With r²SCAN, we obtain for CuCd₂(PO₄)₂ [P1̄] a stiffness matrix element C24 of -1.1 GPa, a stiffness matrix element C25 of 9.9 GPa, a stiffness matrix element C26 of -10.3 GPa, a stiffness matrix element C34 of 3.8 GPa, a stiffness matrix element C35 of 16.7 GPa and a stiffness matrix element C36 of -7.8 GPa.
Calculations on Mg2HfZn6 [Immm] with r²SCAN (remark: elastically unstable) yield a stiffness matrix element C44 of 51.5 GPa, a stiffness matrix element C55 of -18.1 GPa and a stiffness matrix element C66 of 54.6 GPa.
Calculations on NbCo₂B [P2₁/c] with r²SCAN yield a stiffness matrix element C46 of -14.6 GPa.
Calculations on SrLa₈Ir₅ [C2/m] with r²SCAN yield a stiffness matrix element C44 of 14.4 GPa, a stiffness matrix element C55 of 12.2 GPa, a stiffness matrix element C66 of 18.6 GPa, a stiffness matrix element C15 of 1.2 GPa, a stiffness matrix element C25 of 5.2 GPa and a stiffness matrix element C35 of 1.4 GPa.
With r²SCAN, we obtain for Mn₆AlGe [P4/mmm] a stiffness matrix element C11 of 150 GPa, a stiffness matrix element C12 of 66.5 GPa, a stiffness matrix element C13 of 62.4 GPa, a stiffness matrix element C33 of 183 GPa, a stiffness matrix element C44 of 96.6 GPa and a stiffness matrix element C66 of 95.3 GPa.
Calculations on Y₂Ni₁₂As₇ [P6̄] with r²SCAN yield a stiffness matrix element C11 of 242 GPa, a stiffness matrix element C12 of 133 GPa, a stiffness matrix element C13 of 113 GPa, a stiffness matrix element C33 of 232 GPa and a stiffness matrix element C44 of 47.7 GPa.
With r²SCAN, we obtain for ScTiSn [P4/nmm] a stiffness matrix element C11 of 117 GPa, a stiffness matrix element C12 of 92.8 GPa, a stiffness matrix element C13 of 45.8 GPa, a stiffness matrix element C33 of 186 GPa, a stiffness matrix element C44 of 43.8 GPa and a stiffness matrix element C66 of 90.3 GPa.
Calculations on LaSc2S4 [Cmcm] with r²SCAN yield a stiffness matrix element C11 of 158 GPa, a stiffness matrix element C12 of 61.4 GPa, a stiffness matrix element C13 of 50.8 GPa, a stiffness matrix element C22 of 125 GPa, a stiffness matrix element C23 of 59.2 GPa and a stiffness matrix element C33 of 135 GPa.
With r²SCAN, we obtain for Ba₂Cu₃O₅ [Immm] a stiffness matrix element C11 of 198 GPa, a stiffness matrix element C12 of 105 GPa, a stiffness matrix element C13 of 55.4 GPa, a stiffness matrix element C22 of 226 GPa, a stiffness matrix element C23 of 61.1 GPa and a stiffness matrix element C33 of 164 GPa.
With r²SCAN+rVV10, we obtain for C₂₄H₁₆Cu₄N₃₀ [P1̄] a stiffness matrix element C44 of 4.6 GPa, a stiffness matrix element C55 of 7.4 GPa, a stiffness matrix element C66 of 9.1 GPa, a stiffness matrix element C14 of 1.4 GPa, a stiffness matrix element C15 of -4.2 GPa and a stiffness matrix element C16 of -5.9 GPa.
With r²SCAN, we obtain for Pd₃Sn₂Sb [Cmcm] a stiffness matrix element C11 of 145 GPa, a stiffness matrix element C12 of 105 GPa, a stiffness matrix element C13 of 103 GPa, a stiffness matrix element C22 of 143 GPa, a stiffness matrix element C23 of 104 GPa and a stiffness matrix element C33 of 146 GPa.
With r²SCAN+rVV10, we obtain for C14H8CdN4O4 [P21/c] a stiffness matrix element C11 of 30.0 GPa, a stiffness matrix element C12 of 38.8 GPa, a stiffness matrix element C13 of 35.0 GPa, a stiffness matrix element C22 of 109 GPa, a stiffness matrix element C23 of 40.0 GPa and a stiffness matrix element C33 of 77.0 GPa.
Calculations on K₂Cu₃P₄O₁₂F₄ [P2₁/c] with r²SCAN yield a stiffness matrix element C44 of 22.0 GPa, a stiffness matrix element C55 of 19.9 GPa, a stiffness matrix element C66 of 27.5 GPa, a stiffness matrix element C15 of 14.2 GPa, a stiffness matrix element C25 of 0.2 GPa and a stiffness matrix element C35 of 2.6 GPa.
Calculations on BaMoTeO₅F₂ [P2₁/c] with r²SCAN yield a stiffness matrix element C44 of 37.5 GPa, a stiffness matrix element C55 of 18.6 GPa, a stiffness matrix element C66 of 20.4 GPa, a stiffness matrix element C15 of 3.4 GPa, a stiffness matrix element C25 of 0.6 GPa and a stiffness matrix element C35 of -13.6 GPa.
Calculations on AlVO4 [P-1] with r²SCAN yield a stiffness matrix element C24 of -5.5 GPa, a stiffness matrix element C25 of 2.9 GPa, a stiffness matrix element C26 of 5.2 GPa, a stiffness matrix element C34 of 6.7 GPa, a stiffness matrix element C35 of 5.3 GPa and a stiffness matrix element C36 of 5.6 GPa.
With r²SCAN, we obtain for ternary skutterudite Ge₃Ir₂Se₃ [R3̄] a stiffness matrix element C15 of 0.5 GPa.
With r²SCAN+rVV10, we obtain for Tl₂CS₃ [C2/c] a stiffness matrix element C44 of 6.8 GPa, a stiffness matrix element C55 of 9.0 GPa, a stiffness matrix element C66 of 14.7 GPa, a stiffness matrix element C15 of -2.2 GPa, a stiffness matrix element C25 of 2.8 GPa and a stiffness matrix element C35 of 2.6 GPa.
With r²SCAN+U and HSE06, we obtain for Fe-langasite Ba₃Fe₃NbSi₂O₁₄ a stiffness matrix element C11 of 129 GPa, a stiffness matrix element C12 of 62.5 GPa, a stiffness matrix element C13 of 71.2 GPa, a stiffness matrix element C33 of 162 GPa, a stiffness matrix element C44 of 48.9 GPa and a stiffness matrix element C14 of 7.2 GPa.
Calculations on Hf₂Te₃ [R3̄] with r²SCAN+rVV10 yield a stiffness matrix element C15 of 6.5 GPa.
With r²SCAN+U+rVV10, we obtain for V(BF₄)₂ [C2/m] a stiffness matrix element C44 of 14.6 GPa, a stiffness matrix element C55 of 21.8 GPa, a stiffness matrix element C66 of 6.4 GPa, a stiffness matrix element C15 of -13.3 GPa, a stiffness matrix element C25 of -5.0 GPa and a stiffness matrix element C35 of 1.2 GPa.
With r²SCAN, we obtain for Ca₄Ni₃(CN)₂C [C2/m] a stiffness matrix element C11 of 157 GPa, a stiffness matrix element C12 of 36.9 GPa, a stiffness matrix element C13 of 86.3 GPa, a stiffness matrix element C22 of 176 GPa, a stiffness matrix element C23 of 35.3 GPa and a stiffness matrix element C33 of 118 GPa.
With r²SCAN+rVV10, we obtain for C₃H₉SBr [P2₁/m] a stiffness matrix element C11 of 22.6 GPa, a stiffness matrix element C12 of 9.4 GPa, a stiffness matrix element C13 of 6.6 GPa, a stiffness matrix element C22 of 23.3 GPa, a stiffness matrix element C23 of 12.2 GPa and a stiffness matrix element C33 of 18.2 GPa.
Calculations on MgRh6Cu [C2/m] with r²SCAN yield a stiffness matrix element C44 of 138 GPa, a stiffness matrix element C55 of 92.5 GPa, a stiffness matrix element C66 of 133 GPa, a stiffness matrix element C15 of -28.5 GPa, a stiffness matrix element C25 of -4.7 GPa and a stiffness matrix element C35 of 31.1 GPa.
Calculations on Sc2Ru12P7 [P-6] with r²SCAN yield a stiffness matrix element C11 of 383 GPa, a stiffness matrix element C12 of 229 GPa, a stiffness matrix element C13 of 163 GPa, a stiffness matrix element C33 of 339 GPa and a stiffness matrix element C44 of 137 GPa.
Calculations on SrGeO₂S [Cmcm] with r²SCAN yield a stiffness matrix element C11 of 145 GPa, a stiffness matrix element C12 of 27.9 GPa, a stiffness matrix element C13 of 29.5 GPa, a stiffness matrix element C22 of 64.3 GPa, a stiffness matrix element C23 of 44.5 GPa and a stiffness matrix element C33 of 244 GPa.
With r²SCAN, we obtain for CrCoRh₂ [I4/mmm] a stiffness matrix element C11 of 291 GPa, a stiffness matrix element C12 of 121 GPa, a stiffness matrix element C13 of 157 GPa, a stiffness matrix element C33 of 290 GPa, a stiffness matrix element C44 of 157 GPa and a stiffness matrix element C66 of 141 GPa.
Calculations on C₁₂H₂₂N₁₀O₈ [P1̄] with r²SCAN+rVV10 yield a stiffness matrix element C24 of 1.8 GPa, a stiffness matrix element C25 of 0.7 GPa, a stiffness matrix element C26 of -1.8 GPa, a stiffness matrix element C34 of -5.0 GPa, a stiffness matrix element C35 of 5.9 GPa and a stiffness matrix element C36 of 4.4 GPa.
With r²SCAN+rVV10, we obtain for C₃H₁₉NNa₂O₁₂P₂ [P1̄] a stiffness matrix element C45 of -1.5 GPa, a stiffness matrix element C46 of -0.4 GPa and a stiffness matrix element C56 of 3.0 GPa.
Calculations on TbFe(CN)₆·4H₂O [Cmcm] with r²SCAN+rVV10 yield a stiffness matrix element C11 of 63.3 GPa, a stiffness matrix element C12 of 25.7 GPa, a stiffness matrix element C13 of 36.6 GPa, a stiffness matrix element C22 of 48.6 GPa, a stiffness matrix element C23 of 31.9 GPa and a stiffness matrix element C33 of 59.2 GPa.
Calculations on Sc₈Se₃S₄ [C2/m] with r²SCAN yield a stiffness matrix element C11 of 200 GPa, a stiffness matrix element C12 of 33.8 GPa, a stiffness matrix element C13 of 31.8 GPa, a stiffness matrix element C22 of 193 GPa, a stiffness matrix element C23 of 33.1 GPa and a stiffness matrix element C33 of 198 GPa.
With r²SCAN, we obtain for dolomite (CaMg(CO₃)₂) a stiffness matrix element C11 of 212 GPa, a stiffness matrix element C12 of 71.9 GPa, a stiffness matrix element C13 of 62.3 GPa, a stiffness matrix element C33 of 116 GPa, a stiffness matrix element C44 of 42.3 GPa and a stiffness matrix element C14 of 20.8 GPa. In the lab, it shows a C11 of 205 GPa (dolomite), a C12 of 71 GPa (ultrasonic), a C13 of 57.4 GPa (dolomite), a C33 of 112.8 GPa (ultrasonic) and a C44 of 39.8 GPa (dolomite).
With r²SCAN, we obtain for Cu₂Mg₁₁O₁₃ [C2/m] a stiffness matrix element C46 of -12.9 GPa.